## SrZn2Sb2 [P-3m1], +3% biaxial strain in the (0001) plane
GGA-PBE results
remark: doubtful
electronic DOS in a window of about ±0.2 eV centered on the Fermi energy: 0.073 states/eV per atom

## TlFeI3 [Pnma]
r2SCAN+U results
volume per atom: 35 Å3/atom
experiment: volume 33.77 Å³/atom (diffraction)

## SrIrSi [P4/nmm]
r²SCAN results
magnetic moment per atom: 0.0 μB/atom

## SrCa2Tl [I-4]
r2SCAN+rVV10 results
formation energy: -0.3 eV/atom

## KAl(CO3)2 [C2/c]
r2SCAN+rVV10 results
volume per atom: 11 Å3/atom

## RuReO4 [I41md]
the learned potential PET-MAD, at its own relaxed structure and not DFT's results
V0 (MLIP-relaxed structure): 10.73 Å3/atom
ML-potential energy of formation for structures optimised with the same potential: -1.421 eV/atom
machine-learned force field energy above the hull of competing phases at MLFF-optimised geometries: 47 meV/atom

## CaGaF5 [C2/c]
HSE06+D3 results
calculated band gap: 8.5 eV

## rock-salt SrSe [Fm-3m], at 2 GPa
GGA-PBEsol results
compression modulus: 54 GPa
experiment: SrSe (Fm-3m) at ambient pressure: bulk modulus 45.2 GPa (powder)

## Ba2PtIrN2 [P42/mnm]
r²SCAN results
remark: the magnetic order is undecided
maximum magnetic moment on an individual atom: 0.09 μ_B
magnetization: 0.02 T
magnitude of the spin polarisation of the Fermi-level density of states: 5 %
energy of the lowest non-ferromagnetic order relative to the ferromagnetic state: 2 meV per magnetic atom

## RbY(TeO3)2 [Pnma]
r²SCAN results
magnetic moment per atom: 0.0 μB/atom

## BeZnSeTe [R3m]
PBEsol on HSE06 bands+SOC results
spherically averaged electron mobility μn (300 K): 824.9 cm²/(V s)
μe in the basal plane at 300 K: 822.4 cm²/(V s)
c-axis electron mobility μn (300 K): 829.9 cm²/(V s)
average electron mobility μe parallel to the strain plane at 300 K: 822.4 cm²/(V s)
out-of-plane component of the electron mobility μn under in-plane strain (300 K): 829.9 cm²/(V s)
directionally averaged hole mobility at 300 K: 242.7 cm²/(V s)

## Ti3PdPt2Sn3 [P3m1]
r²SCAN results
formation energy: -0.8 eV/atom

## NbCoPt2 [I4/mmm]
r2SCAN+rVV10 results
theoretical density: 15.42 g/cm³
energy above the lowest-energy combination of other phases: 28 meV/atom
cohesive energy of the solid: 6.55 eV/atom
density of states at the Fermi level: 0.34 per eV per atom

## YAlO3 [R-3c]
GGA-PBEsol results
ω_max(Γ) of the simulation cell: 763.4 cm-1

## hexagonal close-packed Sr
r²SCAN results
theoretical density: 2.55 g/cm³
experiment: density 2.55 g/cm³ (hcp, 521 K, X-ray)

## CsCl-type YbPd
r2SCAN+rVV10 results
remark: the magnetic order is undecided
magnetic moment per atom: 0.0 μB/atom

## rock-salt LaSb [Fm-3m]
r²SCAN results
magnetic moment per atom: 0.0 μB/atom

## SrCaMgAs2 [Cmc21]
HSE results
calculated direct gap Eg^dir: 1.85 eV

## SnSe grown in a hydrogen ambient (10^−2 bar, 550 °C, anion share 1) with Na at a doping level of 10^18 cm⁻³ and given a post-growth anneal at 250 °C
VASP (PBEsol with hybrid band edges) results
log10 hole carrier concentration (cm-3): 19.22
log₁₀ of the concentration of compensating charges in cm⁻³: 14.6
thermodynamic supersaturation: -0.530 eV

## NaLi7Se4 [P-43m]
GGA-PBEsol results
compression modulus: 34 GPa

## C15 ZrV2 [Fd-3m]
PW91 results
electronic DOS in a window of about ±0.2 eV centered on the Fermi energy: 1.818 states/eV per atom

## Li2SiN2 [I4/mmm]
PET-MAD-S 1.6 (machine-learned potential) results
volume per atom: 14 Å3/atom

## KInIBr3 [Pm]
r2SCAN+rVV10 results
volume per atom: 38 Å3/atom

## NaBiO3 [Pnma]
HSE results
calculated band gap: 1.5 eV
experiment: NaBiO3 (R-3): band gap 2.53 eV